[r²SCAN] F₆MoNaTl₂ (Fm-3m, cubic), Zn on the Tl site, 1 of 8 replaced: computed width of the largest electronic gap close to EF = 1.907 eV, computed energy of the lowest unoccupied state relative to the highest occupied state = 0.000 eV
[rev-vdW-DF2] TiP-type zirconium monoarsenide: computed E_gap = 0.00 eV; vs lab value: band gap = 0 eV (metallic, no gap)